First-principles data

[r2SCAN+U] KMnO4 (Pnma): mean atomic volume = 15.6 Å³ per atom; vs expt.: volume 16.20 Å³/atom (diffraction)
[HSE06 hybrid DFT] As2HgO6 (P-31m): computed direct gap Eg^dir = 3.44 eV
[r2SCAN meta-GGA] Li4Ni4Sb4Y3 (P-43m): heat of formation = -0.70 eV/atom
[WC] CLi (Immm), +1.6% biaxial strain in the (001) plane, other dimensions held: energy relative to the unstrained structure = 2.341 meV atom⁻¹, mean in-plane stress (negative in compression) = 1.967 GPa
[full matrix elements in PBEsol, on HSE06's bands] Cd2O4Si (I-42m), carriers: electrons: μn computed using full matrix elements = 66 cm²/(V s)
[HSE06 hybrid DFT] I-Cu2Se4W: computed direct gap Eg^dir = 2.11 eV
[PET-OMAD-S (machine-learned potential)] half-Heusler LuPtSb (F-43m): incompressibility = 102 GPa
[an estimate of Eu²⁺'s light (r2SCAN+U ΔSCF and a learned potential's force constants)] fluorite-type BaBr2 (Fm-3m): estimated Eu²⁺ Stokes shift = 0.10 eV, predicted full width at half maximum of Eu²⁺ emission at 300 K = 118 meV
[GGA-PBEsol] BAl2P2As (P3m1): direction-averaged hole mass mh (harmonic mean) = 0.280 m_0, Voigt–Reuss–Hill shear modulus = 54.71 GPa, VRH Young's modulus = 137.6 GPa, elastic stiffness coefficient c11 = 167.6 GPa, elastic stiffness coefficient c12 = 50.57 GPa
[DFT-LDA] BaCu2Sn2 (C2/m), compare: mixture: LDA equilibrium volume = 22.39 Å³ per atom, LDA formation energy = -0.387 eV/atom
[r2SCAN meta-GGA] BaGdAu2Ge2 (P-3m1): modulus of elasticity in shear = 35 GPa, Young's modulus E = 91 GPa
[r2SCAN meta-GGA] HfIrPt(013) (Pnma): surface formation energy = 2.00 J/m²
[r2SCAN meta-GGA] LaN3Y2 (I4/mmm): net magnetic moment μ = 0.00 μ_B/atom
[r2SCAN meta-GGA] B2Ir2Na (I4/mmm): crystal density = 9.12 g/cm3, signed distance to the hull of all other phases (positive above) = -46 meV atom⁻¹, cohesive energy per atom = 5.85 eV/atom, density of states at the Fermi energy = 0.25 per eV per atom
[r2SCAN meta-GGA] Ag3C6KMnN6 (P312): net magnetic moment μ = 0.00 μ_B/atom
[r2SCAN+rVV10, for the best-conducting or the mean polarisation] LiNNi (P4/mmm): energy ħω_pl of the lowest plasma resonance (highest-conductivity or mean polarisation) = 5.75 eV
[PBE+D3(BJ)] NbS4W (Cm), 2D slab, 2 layers: cleavage energy Ecl = 0.65 J/m²
[r2SCAN+U, with Eu²⁺ and U = 5 eV] EuB4O7 (Pmn21): r2SCAN+U bandgap with 4f electrons treated as valence = 4.79 eV
[GGA-PBE] CTi2(11-20) (R-3m), 7.7 Å film: mean density of states in a window of roughly ±0.2 eV centred on EF = 1.053 states/eV per atom
[r2SCAN meta-GGA] GePtSc (Pnma): transport spin polarisation Pt (negative for minority spin) = 0.0 %, minimum directional plasma frequency = 3.34 eV, plasma frequency maximized over polarization directions = 4.88 eV, resistivity–MFP product = 17.8 10⁻¹⁶ Ω m², resistivity–mean free path product along the most favorable axis = 11.5 10⁻¹⁶ Ω m², highest ρλ among the transport axes = 29.3 10⁻¹⁶ Ω m²
[r2SCAN+rVV10] S2Sb (C2/m): crystal density = 3.85 g/cm3, cohesive energy per atom = 3.21 eV/atom
[GGA-PBE] Fe5Si2V (P4/mmm): crystal density = 7.31 g/cm3, signed distance to the hull of all other phases (positive above) = -10 meV atom⁻¹, cohesive energy per atom = 5.30 eV/atom, density of states at the Fermi energy = 0.36 per eV per atom
[LAK] BaO3Re (Pm-3m), phosphorus-for-oxygen substitution, 1 in 24 (remark: doubtful): mean density of states in a window of roughly ±0.4 eV centred on EF = 0.541 states/eV per atom
[r2SCAN+rVV10] Ba3In2P4 (C2/c): computed direct gap Eg^dir = 1.47 eV
[r2SCAN+U] Co2P2O7 (C2/m): crystal density = 4.07 g/cm3
[r2SCAN meta-GGA] B2K3Nb3O12 (P31m) (remark: without LO-TO splitting): highest-frequency Γ mode without LO–TO splitting = 1325 cm⁻¹
[r2SCAN meta-GGA] B2Be2CaO6 (P-1): net magnetic moment μ = 0.00 μ_B/atom
[r2SCAN meta-GGA] InNaS2 (R-3m), temperature: 300: r2SCAN-BTE phonon thermal conductivity at 300 K, maximised over all directions = 3.36 W/mK, average lattice thermal conductivity κL at 300 K without isotope scattering (Boltzmann transport equation, r2SCAN) = 2.88 W/mK, four-phonon contribution to the total scattering rate of heat-carrying phonons at 300 K (BTE, r2SCAN) = 10 %, MFP below which phonons contribute 50% of κ_lat at 300 K (r²SCAN, BTE) = 12.0 nm
[r2SCAN meta-GGA] Al2Ba (P4/nmm): crystal density = 3.61 g/cm3, signed distance to the hull of all other phases (positive above) = 6 meV atom⁻¹, cohesive energy per atom = 3.36 eV/atom, density of states at the Fermi energy = 0.24 per eV per atom
[WC] Li2AuGa (F-43m): mean density of states in a window of roughly ±0.2 eV centred on EF = 0.294 states/eV per atom, avg. Fermi velocity vF = 10.43 10⁵ m/s
[phonons alone in PBEsol, with the spins held in order, at 300 K] AlFeRh2 (Fm-3m): phonon-limited electrical resistivity at 300 K = 6.46 uOhm cm, electron MFP for e-ph scattering ℓe-ph(300 K) = 47.6 nm
[GGA-PBE] LiLaSn (F-43m): computed band-gap energy = 0.00 eV